Calculated properties

Formula & Symmetry & System & experimental value & Theory & Remark & Result \\
\hline
In$_{2}$RuFeSc$_{2}$ & Amm2, no. 38 & uniaxial strain ε = +3.6% along [100] & - & HSE06 hybrid DFT & - & lattice constant a 4.835 Å; lattice parameter b 4.677 Å; lattice parameter c 9.532 Å; mass density 7.342 g/cm3; avg. NN distance r$_{NN}$ 2.732 Å; minimum first-shell coordination distance d$_{min}$ of Ru 2.700 Å \\
BiInAg & Immm, no. 71 & - & - & r2SCAN meta-GGA & - & lattice constant a 4.236 Å; lattice parameter b 5.957 Å; lattice parameter c 11.89 Å; mass density 9.554 g/cm3; avg. NN distance r$_{NN}$ 2.913 Å; closest atom–atom distance 2.884 Å \\
BiTlS$_{2}$ & R$\bar{3}$m, no. 166 & - & a = 4.15 Å (rhombohedral) & r²SCANh & - & lattice constant a 4.114 Å; lattice parameter c 22.304 Å \\
CuBaTeF & P4/nmm, no. 129 & - & a = 4.43, c = 9.371 Å (cell quoted from ICSD entry 245624) & r²SCANh & - & lattice constant a 4.422 Å; lattice parameter c 9.417 Å \\
SiGeO$_{4}$ & Cc, no. 9 & +0.8% biaxial strain parallel to (001) & - & r2SCAN meta-GGA & - & lattice constant a 5.032 Å; lattice parameter b 8.937 Å; lattice parameter c 8.398 Å; mass density 2.897 g/cm3; minimum first-shell coordination distance d$_{min}$ of Si 1.618 Å; distance from Si to its farthest first-shell neighbor 1.623 Å \\
CaKAs & P4/nmm, no. 129 & - & - & r2SCAN meta-GGA & - & lattice constant a 5.104 Å; lattice parameter c 7.673 Å; mass density 2.560 g/cm3; avg. NN distance r$_{NN}$ 3.069 Å; average distance between As and its 5 nearest neighbours 3.021 Å \\
AlGa$_{3}$P$_{4}$ & P$\bar{4}$m2, no. 115 & -1.5% biaxial strain parallel to (001) & - & r2SCAN meta-GGA & - & lattice constant a 3.803 Å; lattice parameter c 11.04 Å; mass density 3.745 g/cm3; avg. NN distance r$_{NN}$ 2.349 Å; minimum first-shell coordination distance d$_{min}$ of P 2.347 Å; distance from P to its farthest first-shell neighbor 2.351 Å \\
CdIrSr$_{2}$ & Cm, no. 8 & +0.75% biaxial strain parallel to (001) & - & DFT (PBEsol) & - & lattice constant a 8.007 Å; lattice parameter b 4.615 Å; lattice parameter c 7.911 Å; mass density 5.793 g/cm3; avg. NN distance r$_{NN}$ 2.960 Å; minimum first-shell coordination distance d$_{min}$ of Ir 2.667 Å \\
Sc$_{2}$GeSe & Pmmn, no. 59 & - & - & r2SCAN meta-GGA & - & lattice constant a 3.872 Å; lattice parameter b 5.499 Å; lattice parameter c 7.865 Å; mass density 4.790 g/cm3; avg. NN distance r$_{NN}$ 2.708 Å \\
SnMgSrSe$_{4}$ & Fdd2, no. 43 & - & a = 21.76, b = 21.858, c = 13.406 Å (293 K, diffraction, on the paper's own axes) & HSEsol & - & lattice constant a 21.649 Å; lattice parameter b 21.828 Å; lattice parameter c 13.335 Å \\
SrCu2TiS4 & I222 & at 3 GPa & - & r2SCAN meta-GGA & - & lattice constant a 6.027 Å; lattice parameter b 6.839 Å; lattice parameter c 7.707 Å; mass density 4.086 g/cm3; avg. NN distance r$_{NN}$ 2.318 Å; average nearest-neighbor distance at the 8-coordinate Sr site 3.075 Å \\
Co2Cu5Al & R-3m & -0.75% uniaxial strain along [0001] & - & DFT (PBEsol) & - & lattice constant a 2.543 Å; lattice parameter c 49.11 Å; mass density 8.380 g/cm3; avg. NN distance r$_{NN}$ 2.504 Å; minimum first-shell coordination distance d$_{min}$ of Cu 2.490 Å; distance from Cu to its farthest first-shell neighbor 2.564 Å \\
Ti$_{3}$CAsN & P$\bar{3}$m1, no. 164 & $\mathrm{P_{N}}$, site fraction 1/8 & - & r2SCAN meta-GGA & - & lattice constant a 3.184 Å; lattice parameter c 16.68 Å; mean dopant-site bond length (CN = 6) 2.319 Å; relative change in mean atomic volume 2.356 % \\
Ni$_{2}$CoRu & P$\bar{6}$m2, no. 187 & $\mathrm{Cu_{Ru}}$, x_Cu = 11.1% & - & DFT (PBEsol) & - & lattice constant a 2.537 Å; lattice parameter c 8.077 Å; mean dopant-site bond length (CN = 12) 2.538 Å; relative change in mean atomic volume -0.695 % \\
WErO$_{4}$ & Cmmm, no. 65 & - & - & DFT (PBEsol) & doubtful & lattice constant a 6.834 Å; lattice parameter b 6.994 Å; lattice parameter c 3.226 Å \\
GaInTi$_{4}$ & C2/m, no. 12 & - & - & r2SCAN meta-GGA & - & lattice constant a 9.992 Å; lattice parameter b 3.072 Å; lattice parameter c 7.240 Å; mass density 6.023 g/cm3; avg. NN distance r$_{NN}$ 2.795 Å; lattice angle β of the conventional cell 111.1 ° \\
Zr2N2O & I4/mmm & - & - & DFT (PBEsol) & - & lattice constant a 3.992 Å; lattice parameter c 11.02 Å; mass density 4.283 g/cm3; avg. NN distance r$_{NN}$ 2.035 Å; minimum first-shell coordination distance d$_{min}$ of N 2.149 Å; distance from N to its farthest first-shell neighbor 2.149 Å \\
CuCrO2 & R-3m & - & a = 2.97, c = 17.09 Å (3-layer polytype, powder) & LAK & - & lattice constant a 3.030 Å; lattice parameter c 17.208 Å \\
Fe3Si & Fm-3m & - & a = 5.64 Å & optB88-vdW & - & lattice constant a 5.598 Å \\
Mo$_{2}$O$_{2}$ICl$_{7}$ & P1, no. 1 & under an applied pressure of 1 GPa & - & r²SCAN+rVV10 & - & lattice constant a 6.150 Å; lattice parameter b 6.343 Å; lattice parameter c 7.869 Å; mass density 3.632 g/cm3; avg. NN distance r$_{NN}$ 2.129 Å; minimum first-shell coordination distance d$_{min}$ of Cl 2.287 Å \\
Au2SnSb & R-3m & - & - & DFT (PBEsol) & - & lattice constant a 4.010 Å; lattice parameter c 19.43 Å; mass density 11.68 g/cm3; avg. NN distance r$_{NN}$ 2.825 Å \\
ZrAgCsF$_{6}$ & P312, no. 149 & - & - & HSE06 hybrid DFT & - & lattice constant a 6.226 Å; lattice parameter c 6.114 Å \\
KAl3(SO4)2(OH)6 & R-3m & - & a = 6.96, c = 17.41 Å (alunite) & PBE0 & - & lattice constant a 6.999 Å; lattice parameter c 17.522 Å \\
CuURbS$_{3}$ & Cmcm, no. 63 & $\mathrm{Pb_{Cu}}$, site fraction 1/6 & - & DFT (PBEsol) & - & lattice constant a 3.963 Å; lattice parameter b 14.68 Å; lattice parameter c 10.12 Å; mean dopant-site bond length (CN = 4) 2.782 Å; relative change in mean atomic volume 3.187 % \\